Tables give the first electron affinity of hydrogen as 0.75 eV. The first electron affinity of helium is not positive, as its atom forms no stable anion.